First-principles data

Within DFT (r2SCAN), SrNiRuSi₂ in No. 119 is found to have a bulk modulus B of 81 GPa.
Within DD-r2SCANH, CuGaCl4 in I-4 (-2% biaxial strain in the (001) plane) is found to have a theoretical minimum direct band gap of 5.513 eV.
Li2Mg2AlGaO6 in C2 was studied in MACE-MPA-0 (machine-learned potential) (remark: without LO-TO splitting), where its ω_max(Γ) equals 595 cm⁻¹.
Within HSE06 + spin-orbit coupling, electron carriers in K₂BaMo₂O₈ in No. 166 is found to have a maximum power factor per unit relaxation time (PF/τ) at room temperature of 12 ×10¹⁰ W/(m K² s), a maximum power factor per unit relaxation time (PF/τ) at 600 K of 16 ×10¹⁰ W/(m K² s) and a maximum power factor per unit relaxation time (PF/τ) at 900 K of 16 ×10¹⁰ W/(m K² s).
Sn₂Si₇Ge in No. 8 was studied in DFT (LDA) (remark: doubtful: it includes the strain energy of another functional's geometry), where its formation energy from the elements equals 0.09 eV per atom.
Neutral interstitial tellurium in AgAl₂Te₄ in No. 111 (cell size N_atoms = 28) was studied in DFT (r2SCAN), where its electronic density of states near the Fermi level (within about 0.4 eV) equals 0.312 states/eV per atom.
Within r2SCAN+rVV10, the TlTmS₂ (0001) surface in No. 166 is found to have a surface energy of 0.33 J m-2.
Within DFT (r2SCAN), CuMgSnS₄ in No. 74 is found to have a V_zz(Cu) of 0.81 ×10²¹ V/m², an asymmetry parameter η of the Cu EFG tensor of 0.93, a magnitude of e²qQ/h at the Cu site of 4.29 MHz, a highest Cu NQR frequency of 2.43 MHz, a V_zz(Mg) of -0.25 ×10²¹ V/m² and an asymmetry parameter η of the Mg EFG tensor of 0.82.
KAlSnO₄ in No. 82 was studied in hybrid DFT (HSE06), where its formation energy from the elements equals -2.15 eV per atom.
Within DFT (r2SCAN), L12 Ni₃Cu is found to have a plasma frequency ω_p of 6.58 eV, a Fermi velocity v_F (rms) of 4.62 ×10⁵ m/s, a λ × ρ_0 of 6.24 ×10⁻¹⁶ Ω m² and a spin polarisation of the current of 32 %.
Ca₂YFe₃O₈ in No. 123 was studied in hybrid DFT (HSE06), where its net spin moment equals 1.07 μB/atom.
SrRhZn in P4/nmm was studied in DFT (r2SCAN), where its closest Rh–Zn contact distance equals 2.53 Å and its closest Sr–Rh contact distance equals 3.08 Å.
Within DFT-PBEsol, CsNa₂SbS₄ in No. 121 is found to have a static ε_r of 7.4.
SrZnO2 in R-3m (+2.4% biaxial strain in the (0001) plane) was studied in hybrid DFT (HSE06), where its theoretical minimum direct band gap equals 4.372 eV, its total energy per atom referenced to zero strain equals 5.763 meV per atom and its mean in-plane normal stress in the tension-positive convention equals 2.095 GPa. In experiments on SrZnO2 (Pnma), the band gap is 3.95 eV (nanostructure, optical absorption edge).
TaRuTe4 in Pmn21 was studied in r2SCAN+rVV10, where its ρλ along the worst axis equals 145 ×10⁻¹⁶ Ω m².
Within hybrid DFT (HSE06), LiSr₂OsO₆ in No. 87 is found to have a theoretical E_g^dir of 0.29 eV.
CsCl-type MgHg was studied in DFT (r2SCAN), where its second-order elastic constant C11 equals 61.8 GPa, its second-order elastic constant C12 equals 53.6 GPa and its second-order elastic constant C44 equals 25.8 GPa.
Ag2HgGeSOTe2 in P1 (+1% biaxial strain in the (001) plane, other dimensions held) was studied in DFT-PBEsol, where its total energy per atom referenced to zero strain equals 1.360 meV per atom and its mean in-plane normal stress in the tension-positive convention equals 1.042 GPa.
Within r2SCAN+rVV10, orthorhombic SrCaGe(001) grown on hexagonal CdS(0001)A is found to have a separation work of 1.42 J m-2, a minimum interfacial distance of 2.46 Å and an interface dipole of -1.98 eV.
the double perovskite LiLa₂ReO₆ (001) surface (terminated by La₂O₂ over 2 O, from the bulk band edges) was studied in DFT (r2SCAN), where its E_vac − E_CBM equals 1.99 eV.
AgCrZrS4 in Cm was studied in DFT (r2SCAN), where its second-order elastic constant C11 equals 54.7 GPa, its second-order elastic constant C12 equals 26.6 GPa, its second-order elastic constant C13 equals 50.2 GPa, its second-order elastic constant C22 equals 137 GPa, its second-order elastic constant C23 equals 39.8 GPa and its second-order elastic constant C33 equals 102 GPa.
Cu₃Mo₂O₁₀ in No. 14 was studied in DFT (r2SCAN), where its cell volume per atom equals 13.8 Å³ per atom.
NaCaBi in No. 189 was studied in r2SCAN+rVV10, where its m* of holes parallel to the (001) plane equals 1.7 m0 and its hole effective mass along the c axis equals 0.16 m0.
K2TlDyI6 in R3 was studied in r2SCAN+rVV10 shifted to the HSE06 gap, where its refractive index in the long-wavelength limit equals 1.95, its ion-clamped dielectric constant equals 3.81, its refractive index at a wavelength of 589 nm equals 2.03, its long-wavelength birefringence equals 0.014, its birefringence at 589 nm equals 0.014 and its Abbe no. equals 16.